Pd₅Te₄ [P4/mmm] / r²SCAN+rVV10 / ρ_calc 8.00 g cm⁻³ / energy relative to the most stable decomposition products 315 meV/atom / atomization energy per atom 3.65 eV per atom / D(E_F) 0.66 per eV per atom
Be₂Na₄K₂O₅ [P4₂/mnm] / r2SCAN / electric field gradient V_zz at K 2.44 ×10²¹ V/m² / EFG asymmetry (K) 0.65 / K quadrupolar coupling constant C_Q (absolute value) 3.55 MHz / position of the highest-frequency peak in the potassium NQR spectrum 1.90 MHz / electric field gradient V_zz at Be 1.24 ×10²¹ V/m² / EFG asymmetry (Be) 0.29
Sc₂TmCs₃Te₆ [C2/m] / r²SCAN+rVV10 shifted to the HSE06 gap (remark: 4f levels left out) / computed onset energy in excess of the band gap E_g 0.71 eV / E_onset (direct absorption, α = 10/μm) 2.49 eV / direct contribution to the absorption coefficient at 589 nm 0.00 per μm / ideal solar cell efficiency for a 0.5 μm thick absorber with direct absorption only 10.1 %
Ni₂La₅Sb [I4/mcm], 121Sb Mössbauer spectroscopy / r2SCAN / Sb isomer shift δ (vs. InSb) 1.42 mm/s
HfRhIrIn [I-4m2] / r2SCAN / computed band gap 0.0 eV
InPt₇ [Fm-3m] / revTPSS (remark: doubtful) / electronic DOS in a window of about ±0.2 eV centered on the Fermi energy 1.077 states/eV per atom
Ti₃Sb on an AlN (10-10) substrate / r²SCAN with HSE06 band edges (remark: this method failed its lab check) / n-type SBH 2.55 eV / p-type SBH 3.06 eV
Tl₂YEu [P4/mmm] / r2SCAN / magnetization 0.71 T / spin polarization of the density of states at the Fermi level 21 %
Zn2Al3CrO8 [R-3m] / r²SCAN+U / phonon cutoff frequency 800 1/cm / maximum ω_LO(Γ) 789 1/cm / centroid of the phonon DOS 440 1/cm / first-moment Debye temperature 845 K / widest phononic band gap 0 1/cm / zero-point energy (ZPE) 81.9 meV/atom
Cs2Ag2TiS4 [P42/mcm] / B3LYP / computed minimum direct band gap 3.36 eV
Sb₁.₂₅Bi₀.₇₅Se₃ [Pnma], chemically disordered alloy / HSE06 / E_c(k ≈ (0, 0.14, 0)) − E_VBM 1.58 eV / E_c(k ≈ (0.27, 0.29, 0)) − E_VBM 1.59 eV / band gap to the lowest conduction band at (0.5, 0, 0) on the Brillouin zone boundary 1.70 eV
AgY₃ [P4/mmm] / r2SCAN (remark: metallic, and in good metals electrons carry most of the heat) / ratio of bulk to shear moduli (K/G) 1.62 / longitudinal speed of sound 4.10 km/s / transverse acoustic velocity 2.38 km/s / average sound speed v_avg 2.64 km/s / θ_D 256 K / theoretical minimum κ_L 0.52 W/(m K)
Ga₂AuLa₅ [I4/mcm] / r2SCAN / La 5d partial density of states at the Fermi level per eV per La atom 1.03 / La 4f partial density of states at the Fermi level per eV per La atom 0.10 / Au 5d partial density of states at the Fermi level per eV per Au atom 0.079 / Ga 4s partial density of states at the Fermi level per eV per Ga atom 0.030 / Ga 4p partial density of states at the Fermi level per eV per Ga atom 0.35
CsVS₂O₈(10-10) slab [P-3], top layer O, then SO / r²SCAN+U / computed forbidden gap width at the crystal surface 1.40 eV
WBiCaNaO₆ [Pna2₁] / r2SCAN / volume 16 Å³/atom
MoO(SO4) [P-1] / r²SCAN+U / elastic stiffness constant C24 -13.8 GPa / elastic stiffness constant C25 26.1 GPa / elastic stiffness constant C26 -44.0 GPa / elastic stiffness constant C34 25.3 GPa / elastic stiffness constant C35 -35.4 GPa / elastic stiffness constant C36 -41.3 GPa
In₂Pd₃Mg₃ [Immm] / r2SCAN / real relative permittivity (n² − k²) at 633 nm -17 / imaginary dielectric function ε_2(633 nm) 18
Ga₅IrCa [P4/mmm] / r2SCAN / σ_abs/V for a small spherical nanoparticle in water at λ = 400–700 nm 15 μm²/μm³ / σ_abs/V for a small spherical nanoparticle in water at λ = 700–1350 nm 4.0 μm²/μm³
Hf₂ScN₃ [P-3m1] / r2SCAN / computed band gap 0.0 eV
epsilon-CoSi / BEEF-vdW / lattice parameter a 4.436 Å [experiment: a = 4.444 Å (cubic chiral B20 (FeSi type), single crystal, 300 K, single-crystal X-ray diffraction)]
La2Ni4GaSn3 [P-4m2] / r2SCAN / density of states at the Fermi energy 0.70 per eV per atom
Ga₃In₂P₂As₃ [Imm2], biaxially strained by +2% in the (001) plane, cell otherwise fixed / optB88-vdW / E_strain 7.856 meV/atom / average in-plane stress (tensile positive) 2.395 GPa
Al2SeS2 [I41md] / r²SCAN+rVV10 and r²SCAN / elastic stiffness constant C11 81.6 GPa / elastic stiffness constant C12 12.0 GPa / elastic stiffness constant C13 15.8 GPa / elastic stiffness constant C33 56.5 GPa / elastic stiffness constant C44 25.1 GPa / elastic stiffness constant C66 13.0 GPa
Zr4LiCu [Cmmm] / PBEsol / electronic DOS in a window of about ±0.2 eV centered on the Fermi energy 0.618 states/eV per atom / G_Hill 45.29 GPa / Young's modulus (Voigt–Reuss–Hill average) 116.9 GPa / isotropic Poisson ratio (VRH) 0.291 / polycrystalline longitudinal sound velocity 4.935 km/s / S-wave velocity of the polycrystalline material 2.681 km/s
Zr₂Ba₃O₇ [I4/mmm] / r2SCAN / volume 16 Å³/atom
Pt₂CaGeSi [P4/nmm] / r2SCAN / volume 18 Å³/atom
Cu2MgO4 [Fd-3m] / r2SCAN / energy above the convex hull 24 meV/atom / atomization energy per atom 4.25 eV per atom / ρ_calc 5.01 g cm⁻³
PmNdNa₂Te₄ [P2/m] / r²SCAN+rVV10 / volume 33 Å³/atom
NbScMg₂N₄ [P2/m] / r2SCAN / elastic stiffness constant C11 377 GPa / elastic stiffness constant C12 89.6 GPa / elastic stiffness constant C13 81.8 GPa / elastic stiffness constant C22 461 GPa / elastic stiffness constant C23 78.0 GPa / elastic stiffness constant C33 455 GPa
Mg3MoN4 [P1] / r2SCAN / volume 10 Å³/atom
Pd₄Pt₃Fe₄Mn [Pmmm] / PBEsol (remark: not the ground state; doubtful: it relaxed to a cell whose proportions differ from the given one's by over 8%) / bulk modulus B_0 197 GPa
shcherbinaite (V₂O₅) / PBEsol / lowest optical-branch frequency at the BZ center (negative for an imaginary mode) 63.02 1/cm / mean electronic dielectric constant ε_∞ 5.458 / directionally averaged long-wavelength refractive index 2.336 [experiment: electronic permittivity 4, refractive index 2.42]